Computed values

According to PBE0, BaTi$_5$O$_{11}$ (barium pentatitanate) (P2$_1$/c) has a high-frequency dielectric constant ε$_∞$ of 4.87.
According to r2SCAN and HSE06, LaInIrO$_6$ (P$\bar{3}$1c) has a high-frequency dielectric constant ε$_∞$ of 5.66, a lattice contribution to the permittivity ε$_{latt}$ of 19.0, an index of refraction (n) of 2.38, an optical birefringence of 0.243, a sub-bandgap reflectance of 0.167 and an optical polarizability of 18.7 Å³ per formula unit.
According to HSE06, NaGdCoWO$_6$ (P2$_1$) has a high-frequency dielectric constant ε$_∞$ of 4.35, an index of refraction (n) of 2.09, an optical birefringence of 0.064, a sub-bandgap reflectance of 0.124 and an optical polarizability of 14.7 Å³ per formula unit.
At the HSE06 level, AuAlCr$_4$S$_8$ (F$\bar{4}$3m) shows a high-frequency dielectric constant ε$_∞$ of 8.36, an index of refraction (n) of 2.89, an optical birefringence of 0.000, a sub-bandgap reflectance of 0.236 and an optical polarizability of 43.2 Å³ per formula unit.
At the r2SCAN level, K2Hf4Mo3Si3O24 (C2) shows a high-frequency dielectric constant ε$_∞$ of 3.10, a minimum optical vibrational frequency of -16 cm^-1, a highest phonon frequency at Γ with the non-analytical term correction of 1070 cm^-1, a greatest of the three principal refractive indices of 1.77 and a largest principal value of Z*(Hf) of 6.19 e.
According to r2SCAN, SrSn(AsO$_4$)$_2$ (C2/m) (remark: has imaginary modes) has a high-frequency dielectric constant ε$_∞$ of 3.06, an index of refraction (n) of 1.75, an optical birefringence of 0.034, a sub-bandgap reflectance of 0.074, an optical polarizability of 16.7 Å³ per formula unit and a highest polar LO phonon frequency of 949 cm^-1.
According to PBE0, double perovskite Ba$_2$EuSbO$_6$ has a high-frequency dielectric constant ε$_∞$ of 3.87.
At the HSE06 level, Ag2GeTeO6 (R3) shows a high-frequency dielectric constant ε$_∞$ of 3.94, an index of refraction (n) of 1.98, an optical birefringence of 0.023, a sub-bandgap reflectance of 0.109 and an optical polarizability of 15.2 Å³ per formula unit.
At the r2SCAN level, ZnWN$_2$ (P6$_3$/mmc) shows a high-frequency dielectric constant ε$_∞$ of 11.9, a lattice contribution to the permittivity ε$_{latt}$ of 17.9, an index of refraction (n) of 3.46, an optical birefringence of 0.741, a sub-bandgap reflectance of 0.304 and an optical polarizability of 7.37 Å³ per formula unit.
At the HSE06 level, ZnCrN$_2$ (Pna2$_1$) shows a high-frequency dielectric constant ε$_∞$ of 10.9, an index of refraction (n) of 3.31, an optical birefringence of 0.458, a sub-bandgap reflectance of 0.287 and an optical polarizability of 8.25 Å³ per formula unit.
At the r2SCAN level, Mg$_4$SiS$_6$ (Cc) shows a high-frequency dielectric constant ε$_∞$ of 4.22, a lattice contribution to the permittivity ε$_{latt}$ of 5.60, an index of refraction (n) of 2.05, an optical birefringence of 0.031, a sub-bandgap reflectance of 0.119 and an optical polarizability of 29.4 Å³ per formula unit.
According to r2SCAN+rVV10 and PBEsol, La$_2$I$_5$ (P2$_1$/m) has a high-frequency dielectric constant ε$_∞$ of 8.86, a lattice contribution to the permittivity ε$_{latt}$ of 3.19, an index of refraction (n) of 2.98, an optical birefringence of 0.817, a sub-bandgap reflectance of 0.247 and an optical polarizability of 48.4 Å³ per formula unit.
According to r2SCAN, CaYCuS$_3$ (Cmcm) has a high-frequency dielectric constant ε$_∞$ of 6.27, a lattice contribution to the permittivity ε$_{latt}$ of 9.25, an index of refraction (n) of 2.50, an optical birefringence of 0.161, a sub-bandgap reflectance of 0.184 and an optical polarizability of 18.8 Å³ per formula unit.
As measured, RbNiCl3 (P63/mmc) has a refractive index of 1.693 (at 589 nm, in the basal plane, grain immersion in white light). At the HSE06 level, hexagonal perovskite rubidium nickel chloride shows a high-frequency dielectric constant ε$_∞$ of 2.90, an index of refraction (n) of 1.70, an optical birefringence of 0.090, a sub-bandgap reflectance of 0.067 and an optical polarizability of 11.6 Å³ per formula unit.
At the r2SCAN and r2SCAN+rVV10 level, K$_2$CdSb(SH)S$_3$ (P$\bar{1}$) shows a high-frequency dielectric constant ε$_∞$ of 4.21, a lattice contribution to the permittivity ε$_{latt}$ of 3.82, an index of refraction (n) of 2.05, an optical birefringence of 0.226, a sub-bandgap reflectance of 0.119 and an optical polarizability of 28.3 Å³ per formula unit.
When Mg2B2O5 (suanite, P21/c) is measured, the refractive index is 1.639 (at 589 nm, biaxial crystal). At the r2SCAN level, Mg2B2O5 (P-1) shows a high-frequency dielectric constant ε$_∞$ of 2.69, a lattice contribution to the permittivity ε$_{latt}$ of 4.00, an index of refraction (n) of 1.64, an optical birefringence of 0.077, a sub-bandgap reflectance of 0.059 and an optical polarizability of 7.33 Å³ per formula unit.
At the r2SCAN level, Sr5Ge2N6 (C2/c) shows a high-frequency dielectric constant ε$_∞$ of 5.21, a lattice contribution to the permittivity ε$_{latt}$ of 19.5, an index of refraction (n) of 2.28, an optical birefringence of 0.019, a sub-bandgap reflectance of 0.153 and an optical polarizability of 31.7 Å³ per formula unit.
In the lab, La2Si2O7 (phase not stated) shows a refractive index of 1.762 (at 589 nm, greatest principal value). According to HSE06, La2Si2O7 (P1) has a high-frequency dielectric constant ε$_∞$ of 3.26, an index of refraction (n) of 1.81, an optical birefringence of 0.030, a sub-bandgap reflectance of 0.082 and an optical polarizability of 15.1 Å³ per formula unit.
According to HSE06, Mg$_{30}$ZnNiO$_{32}$ (P4/mmm) has a high-frequency dielectric constant ε$_∞$ of 3.06, an index of refraction (n) of 1.75, an optical birefringence of 0.000, a sub-bandgap reflectance of 0.074 and an optical polarizability of 57.8 Å³ per formula unit.
Experiment gives CaSiO3 (C2/c) a refractive index of 1.611 (pseudowollastonite, at 589 nm). Experiment gives CaSiO3 (wollastonite, P-1) a size of the birefringence of 0.014 (single crystal, at 589 nm). At the HSE06 level, two-layer pseudowollastonite (CaSiO3) (C2/c) shows a high-frequency dielectric constant ε$_∞$ of 2.63, an index of refraction (n) of 1.62, an optical birefringence of 0.039, a sub-bandgap reflectance of 0.056 and an optical polarizability of 5.54 Å³ per formula unit.
According to HSE06, SnGe2Se3 (P3m1) has a high-frequency dielectric constant ε$_∞$ of 24.0, an index of refraction (n) of 4.90, an optical birefringence of 0.163, a sub-bandgap reflectance of 0.437 and an optical polarizability of 30.8 Å³ per formula unit.
According to HSE06, MnNbO3F (P21/m) has a high-frequency dielectric constant ε$_∞$ of 3.76, an index of refraction (n) of 1.94, an optical birefringence of 0.138, a sub-bandgap reflectance of 0.102 and an optical polarizability of 8.85 Å³ per formula unit.
At the r2SCAN level, Ba$_3$Nb$_2$O$_2$(PO$_4$)$_4$ (P$\bar{1}$) shows a high-frequency dielectric constant ε$_∞$ of 3.01, a lattice contribution to the permittivity ε$_{latt}$ of 7.51, an index of refraction (n) of 1.73, an optical birefringence of 0.047, a sub-bandgap reflectance of 0.072 and an optical polarizability of 39.3 Å³ per formula unit.
At the HSE06 level, cobalt metasilicate orthopyroxene shows a high-frequency dielectric constant ε$_∞$ of 3.19, an index of refraction (n) of 1.79, an optical birefringence of 0.015, a sub-bandgap reflectance of 0.080 and an optical polarizability of 5.36 Å³ per formula unit.